Calculated properties

## monoclinic ThSrBr6 (space group C2/m, #12)
r2SCAN+rVV10 results
E_hull: 69 meV per atom
cohesion energy: 4.22 eV atom⁻¹
ρ: 4.43 g/cm³
DFT+SOC formation energy: -2.073 eV atom⁻¹

## monoclinic VYNaO4F (space group C2/m, #12)
r²SCAN results
E_hull: 37 meV per atom
cohesion energy: 5.93 eV atom⁻¹
ρ: 3.86 g/cm³

## orthorhombic InAsO4 (space group Pnma, #62)
r²SCAN results
E_hull: 7 meV per atom
cohesion energy: 4.36 eV atom⁻¹
ρ: 5.25 g/cm³

## KAg3O2 (space group Ibam)
r²SCAN results
E_hull: 16 meV per atom
cohesion energy: 3.03 eV atom⁻¹
ρ: 6.03 g/cm³

## triclinic CrCa2F8 (space group P-1, #2)
r2SCAN+U results
E_hull: 0.0 meV per atom
ρ: 3.31 g/cm³

## tetragonal TiPtSr2O6 (space group I4/m, #87)
r²SCAN results
E_hull: 0.0 meV per atom
cohesion energy: 5.69 eV atom⁻¹
ρ: 7.06 g/cm³
DFT+SOC formation energy: -2.603 eV atom⁻¹

## pyrite-type PtAs2
r²SCAN results
E_hull: 0.0 meV per atom
cohesion energy: 4.40 eV atom⁻¹
ρ: 10.56 g/cm³
DFT+SOC formation energy: -0.587 eV atom⁻¹
lab value: density 10.778 g/cm³ (pyrite, 298 K, X-ray diffraction), formation enthalpy -176 kJ/mol (at 298 K, from decomposition pressures by torsion effusion)

## orthorhombic ordered TiMnIrGa0.5Al0.5 (space group C222, #21)
r²SCAN results
E_hull: 13 meV per atom
cohesion energy: 5.25 eV atom⁻¹
ρ: 9.89 g/cm³
DFT+SOC formation energy: -0.684 eV atom⁻¹

## cuprorivaite (CuCaSi4O10)
r2SCAN+U results
E_hull: 7 meV per atom
ρ: 3.08 g/cm³
lab value: density 3.04 g/cm³ (tetragonal)

## LiNbBr6 (space group R-3)
r2SCAN+rVV10 results
E_hull: 35 meV per atom
cohesion energy: 3.32 eV atom⁻¹
ρ: 4.40 g/cm³

## trigonal CdTlCsCl6 (space group P312, #149)
r2SCAN+rVV10 results
E_hull: 34 meV per atom
cohesion energy: 2.81 eV atom⁻¹
ρ: 3.61 g/cm³
DFT+SOC formation energy: -1.424 eV atom⁻¹

## orthorhombic MgO (space group Ibam, #72)
r²SCAN results
E_hull: 105 meV per atom
cohesion energy: 5.14 eV atom⁻¹
ρ: 2.92 g/cm³
lab value: MgO (periclase, Fm-3m): density 3.56 g/cm³ (listed as specific gravity); MgO (rocksalt (B1), Fm-3m): cohesive energy 5.165 eV per atom

## monoclinic SnFeNa2O4 (space group P2/m, #10)
r2SCAN+U results
E_hull: 9 meV per atom
ρ: 5.07 g/cm³
DFT+SOC formation energy: -1.848 eV atom⁻¹

## rhombohedral ordered CdTe0.75Se0.25 (space group R3m, #160)
r2SCAN+rVV10 results
E_hull: 14 meV per atom
cohesion energy: 2.50 eV atom⁻¹
ρ: 5.74 g/cm³
DFT+SOC formation energy: -0.549 eV atom⁻¹

## C4H12I5N (space group C2/c)
r2SCAN+rVV10 results
E_hull: 72 meV per atom
cohesion energy: 3.41 eV atom⁻¹
ρ: 3.24 g/cm³
DFT+SOC formation energy: -0.183 eV atom⁻¹

## monoclinic Nb2Fe2O7 (space group C2/m, #12)
r2SCAN+U results
E_hull: 62 meV per atom
ρ: 4.47 g/cm³

## triclinic C8H24La2O20P4 (space group P-1, #2)
r2SCAN+rVV10 results
E_hull: 81 meV per atom
cohesion energy: 4.75 eV atom⁻¹
ρ: 2.50 g/cm³

## monoclinic TaPmCa2O6 (space group Pc, #7)
r²SCAN results
remark: 4f levels left out
E_hull: 0.0 meV per atom
ρ: 6.25 g/cm³
DFT+SOC formation energy: -3.425 eV atom⁻¹

## monoclinic C10H9Br4N3Pt (space group P2_1/m, #11)
r2SCAN+rVV10 results
E_hull: 215 meV per atom
cohesion energy: 4.73 eV atom⁻¹
ρ: 3.32 g/cm³
DFT+SOC formation energy: -0.122 eV atom⁻¹

## orthorhombic Dy2RbCl7 (space group Pnma, #62)
r2SCAN+rVV10 results
remark: 4f levels left out
E_hull: 0.0 meV per atom
ρ: 4.01 g/cm³

## orthorhombic Fe10OF19 (space group Amm2, #38)
r2SCAN+U results
E_hull: 10 meV per atom
ρ: 4.29 g/cm³

## cubic Ti4Zn3SrO12 (space group Im-3, #204)
r²SCAN results
E_hull: 50 meV per atom
cohesion energy: 5.76 eV atom⁻¹
ρ: 5.32 g/cm³

## monoclinic ordered Rb0.5K0.5InBr2 (space group P2/m, #10)
r2SCAN+rVV10 results
E_hull: 59 meV per atom
cohesion energy: 2.93 eV atom⁻¹
ρ: 3.81 g/cm³

## triclinic CrCuF6 (space group P-1, #2)
r2SCAN+U results
E_hull: 0.0 meV per atom
ρ: 4.08 g/cm³

## monoclinic PuNpRb2S4 (space group P2/m, #10)
r2SCAN+rVV10 results
E_hull: 0.0 meV per atom
cohesion energy: 4.77 eV atom⁻¹
ρ: 5.69 g/cm³
DFT+SOC formation energy: -1.891 eV atom⁻¹

## monoclinic NiZnAs2O7 (space group P2_1/c, #14)
r2SCAN+U results
E_hull: 21 meV per atom
ρ: 4.82 g/cm³

## hexagonal MnMg3H7 (space group P6_3/mmc, #194)
r²SCAN results
E_hull: 0.0 meV per atom
cohesion energy: 2.53 eV atom⁻¹
ρ: 2.35 g/cm³
lab value: density 2.3 g/cm³

## triclinic Tl2SiSe3 (space group P-1, #2)
r2SCAN+rVV10 results
E_hull: 0.0 meV per atom
cohesion energy: 3.49 eV atom⁻¹
ρ: 6.53 g/cm³
DFT+SOC formation energy: -0.500 eV atom⁻¹
lab value: density 6.49 g/cm³ (triclinic, X-ray density)

## monoclinic SrAg2K2Cl6 (space group C2/m, #12)
r2SCAN+rVV10 results
E_hull: 85 meV per atom
cohesion energy: 3.43 eV atom⁻¹
ρ: 3.07 g/cm³

## cubic TcTl2Br6 (space group Fm-3m, #225)
r2SCAN+rVV10 results
E_hull: 0.0 meV per atom
cohesion energy: 3.06 eV atom⁻¹
ρ: 6.12 g/cm³
DFT+SOC formation energy: -0.770 eV atom⁻¹

## K2HgUI6 (space group R3)
r2SCAN+U results
E_hull: 83 meV per atom
ρ: 4.13 g/cm³

## ZrTe2Br2 (space group C2/m)
r2SCAN+rVV10 results
E_hull: 30 meV per atom
cohesion energy: 3.89 eV atom⁻¹
ρ: 5.45 g/cm³
DFT+SOC formation energy: -1.094 eV atom⁻¹